According to r²SCAN, ordered MgSn₀.₅Si₀.₅N₂ in No. 121 has a zz component of the Mg electric-field-gradient tensor in its principal axis system of -1.32 ×10²¹ V/m², an electric field gradient asymmetry η at the magnesium nucleus of 0.00, a magnitude of the Mg quadrupole coupling constant of 6.33 MHz, a highest nuclear quadrupole resonance frequency of magnesium of 1.90 MHz, a zz component of the Sn electric-field-gradient tensor in its principal axis system of 10.2 ×10²¹ V/m² and an electric field gradient asymmetry η at the tin nucleus of 0.00.
According to HSE, the random-alloy phase of SrMg₂SbAs in No. 164 has a separation between the VBM and the conduction-band edge close to wave vector (0, 0.42, 0.38) of 1.89 eV.
At the r2SCAN+rVV10 level, HgAl₂Te₃S in No. 1 shows an energy offset between the first and second valence bands of 0.03 eV.
At the r2SCAN with HSE06 band edges level, molybdenum on the titanium site (Mo_Ti) in ordered PbZr₀.₅Ti₀.₅O₃ in No. 160 (at the defect's most favorable μ limit) shows a formation energy E_f of the defect with charge +2 for a Fermi level at the top of the valence band of -4.05 eV, a formation energy E_f of the defect with charge +1 for a Fermi level at the top of the valence band of -1.69 eV, a formation energy E_f of the defect with charge 0 for a Fermi level at the top of the valence band of 0.94 eV, a formation energy E_f of the defect with charge -1 for a Fermi level at the top of the valence band of 3.75 eV and a formation energy E_f of the defect with charge -4 for a Fermi level at the top of the valence band of 16.39 eV.
According to HSE06+SOC, p-type conduction in BiSbS₃ in No. 62 has a Seebeck coefficient S at T = 900 K and doping concentration 1e+18 cm⁻³ of 754 μV K⁻¹, a Seebeck coefficient S at T = 900 K and doping concentration 1e+19 cm⁻³ of 569 μV K⁻¹, a Seebeck coefficient S at T = 900 K and doping concentration 1e+20 cm⁻³ of 371 μV K⁻¹ and a Seebeck coefficient S at T = 900 K and doping concentration 1e+21 cm⁻³ of 180 μV K⁻¹.
At the Boltzmann equation in r2SCAN+U level, Cu₅Cr₂O₁₀ in No. 2 (remark: without scattering by spins) shows a lattice thermal conductivity anisotropy κ_max/κ_min at room temperature (r2SCAN+U, BTE) of 1.90, a κ_lat along the lowest-conductivity axis (T = 300 K, BTE, r²SCAN+U) of 2.11 W/(m·K) and an isotropically averaged lattice contribution to the thermal conductivity at room temperature (DFT+U, r2SCAN functional) of 2.80 W/(m·K).
At the strained cells' levels (r2SCAN, without spin-orbit coupling) level, ThSnNSeI in No. 59 (temperature: 600, bands: hse06, carriers: holes, doping: 19) shows a hole deformation potential of 2.7 eV.
According to r²SCAN, Cs3NaMo2O8 in P-3m1 has a highest polar LO phonon frequency of 930 1/cm.
At the r²SCAN level, CrCo₂ZnC in No. 123 shows a D_calc of 7.52 g/cm^3.
According to r2SCAN+DMFT at 600 K with a fixed double counting, paramagnetic, YFe₂Al₂C in No. 123 (double counting: fixed, bands: r2scan, kelvin: 600) has a paramagnetic DMFT band gap of 0.0 eV, a m*/m_DFT from DMFT of 1.22, a γ per formula unit (DMFT) of 7.0 mJ/(mol K²), a maximum single-axis long-lived local moment of the paramagnetic phase from DMFT of 0.12 μB and a maximum root-mean-square z component of the instantaneous local moment in DMFT of 1.64 μB.
According to r2SCAN+U, the (011̄1) surface of Cu₂GaCrO₄ in No. 164 (terminated by half a plane of O over half a plane of CuO, half a plane of Ga, half a plane of CuO, half a plane of O and Cr) has an E − E_VBM of occupied surface states of 0.34 eV, an offset of the empty surface band minimum below the bulk CBM of 0.36 eV and an azimuthally averaged tensile surface stress of 0.8 N/m.
At the r²SCAN level, the 119Sn Mössbauer spectrum of Sr3SnBr4F4 in P4mm shows an isomeric shift of Sn referred to CaSnO₃ or SnO₂ of 4.43 mm/s, a Sn quadrupole splitting of -0.29 mm/s, a zz component of the Sn electric-field-gradient tensor in its principal axis system of 3.54 ×10²¹ V/m² and an electric field gradient asymmetry η at the tin nucleus of 0.00.
At the r2SCAN+rVV10 level, LiO₂Cl in No. 63 shows an atomic volume of 13 Å3/atom. In the lab, LiO2Cl (P42/ncm) shows a volume of 14.35 Å³/atom (293 K, diffraction).
According to r²SCAN, HfAuZn in P63/mmc has a Fermi-level density of states g(EF) in the presence of SOC of 0.51 per eV per atom.
According to r²SCAN, MgLuAu₂Zn₂ in No. 164 has a density of electronic states g(E) within roughly 0.4 eV on either side of the Fermi level of 0.388 states/eV per atom.
According to r²SCAN, SrNpN3 in C2/m has a hole effective mass along c of 0.26 mₑ and a mh* (∥ b) of 0.27 mₑ.
According to r²SCAN, MgAu₂F₈ in No. 14 has a number of 5d electrons per gold atom in filled states of 8.6, an occupied Au 5d band centre relative to the VBM of -2.63 eV, a number of 2p electrons per fluorine atom in filled states of 5.6 and an occupied F 2p band centre relative to the VBM of -2.94 eV.
According to rev-vdW-DF2, N substituting for Se in Ti5Se4 in I4/m (1 in 12) has a density of electronic states g(E) within roughly 0.4 eV on either side of the Fermi level of 0.783 states/eV per atom.
According to r²SCAN, La2Pd2Pt5Sb in P4/mbm has an atomic volume of 19 Å3/atom.
At the r²SCAN level, SrIr₄Ga₆ in No. 187 shows a 400–700 nm absorption cross section per volume of a sphere in water in the small-particle limit of 17 μm²/μm³ and a 700–1350 nm absorption cross section per volume of a sphere in water in the small-particle limit of 4.0 μm²/μm³.
At the GFN1-xTB (tight binding) level, In₃Ga₂N₄As in No. 119 (remark: without LO-TO splitting) shows a highest optical phonon frequency at Γ of 449 1/cm.
At the r²SCAN level, BaPdTeO₆ in No. 149 (at a temperature of 300 K) shows a median speed of heat-carrying phonons along the lowest-κ direction of 1.7 km/s and a median relaxation time of heat-carrying phonons along the lowest-κ direction of 16 ps.
At the Boltzmann equation in the hybrid HSE06 level, CuMgInTe₃ in No. 20 (temperature: 300) shows a Tr(κph)/3 at room temperature at the HSE06 level of 6 W/(m·K), a LTC in the most thermally resistive direction at room temperature from the phonon Boltzmann equation at the HSE06 level of 4.98 W/(m·K), a lattice thermal conductivity anisotropy ratio κ_max/κ_min at room temperature (BTE, HSE06) of 1.36, an average fractional linewidth Γ/ω at room temperature from the HSE06 phonon BTE of 1.50 % and an off-diagonal fraction κOD/κL at room temperature from phonon Boltzmann transport at the HSE06 level of 2.00 %.
According to r²SCAN, SrCa₁₂Zn₆ in No. 204 has an electric field gradient asymmetry η at the zinc nucleus of 0.60, a magnitude of the Zn quadrupole coupling constant of 3.32 MHz and a highest nuclear quadrupole resonance frequency of zinc of 0.937 MHz.
At the r²SCAN level, M'-LuTaO₄ in No. 13 shows a computed Eg of 4.6 eV.
According to r²SCAN, Zn4GaSn in F-43m has an unscreened plasma energy of the conduction electrons of 10.33 eV, a lowest plasmon energy of 12.79 eV, a plasmonic quality factor −ε1/ε2 at 633 nm of 2.7, an absorptance averaged over the solar spectrum in the opaque limit of 9 %, a fraction of daylight transmitted by a 10-nm-thick film of 11 % and an average interband contribution to Im(ε) in the 800–2500 nm range of 73.
At the r²SCAN level, La₂RhIr₃Si₄ in No. 115 shows an optical reflectivity R at 450 nm of 41 %, an optical reflectivity R at 550 nm of 49 %, an optical reflectivity R at 633 nm of 50 % and an optical reflectivity R at 650 nm of 51 %.
At the HISS level, Y₂In₅Sn in No. 55 shows a density of electronic states g(E) within roughly 0.4 eV on either side of the Fermi level of 0.359 states/eV per atom.
According to r2SCAN+rVV10, chromium (110) deposited on potassium chloride (110) (remark: this method failed a lab check: a work of adhesion's change between two substrates) has a work of separation of 0.60 J/m^2, a min(W_sep, 2γ_metal) of 0.60 J/m^2 and a contact angle (CA) of 144 deg.
At the r²SCAN level, TlGa₃Al₃Sb₇ in No. 160 shows a D_calc of 5.273 g/cm^3, an average nearest-neighbor distance ⟨dNN⟩ of 2.678 Å, a cell parameter a of 4.408 Å, a lattice constant c of 75.63 Å and a mean bond length between the Tl site and its 4 nearest neighbours of 2.814 Å.
According to r²SCAN, Sc₄GeS₂ in No. 63 (element: H) has a computed Eg after H filling of 0.00 eV.
At the r²SCAN level, HfTiMnCo in P4mm shows a Bader volume averaged over Hf sites of 13.7 Å^3, a Bader volume averaged over Ti sites of 10.1 Å^3, a Bader volume averaged over Mn sites of 16.4 Å^3 and a Bader volume averaged over Co sites of 17.1 Å^3.